Calculated properties

We ran r2SCAN meta-GGA on gamma-CuTi-type AgZr and found that its mean atomic volume is 20.0 Å³ per atom. When it is measured, the volume is 19.85 Å³/atom (diffraction).
We ran r2SCAN meta-GGA on ordered In₀.₅Ga₁.₅O₃ (space group P1̄) and found that its mean atomic volume is 11.4 Å³ per atom.
We ran r2SCAN meta-GGA on CoFeP₂Zr₄ (space group Pm) and found that its mean atomic volume is 16.9 Å³ per atom.
When BrN₃Nd₆S₄ (space group Pnma) is calculated with r2SCAN meta-GGA, the mean atomic volume is 22.6 Å³ per atom. In experiments on it, the volume is 22.10 Å³/atom (diffraction).
We ran r2SCAN+rVV10 on Na₂PaS₆Sm₂ (space group C2/m) and found that its mean atomic volume is 25.4 Å³ per atom.
We ran DFT (PBEsol) on GaLi₂Te₄Tl (space group I4̄) (under uniaxial strain of +2% in the [001] direction) and found that its mean atomic volume is 31.4 Å³ per atom.
When GeIn₂Na₂Se₆ (space group Cc) is calculated with DFT (PBEsol), the mean atomic volume is 28.6 Å³ per atom. In the lab, it shows a volume of 28.33 Å³/atom (293 K, diffraction).
We ran r2SCAN+rVV10 on AsClZn₂ (space group I4̄2d) and found that its mean atomic volume is 22.8 Å³ per atom.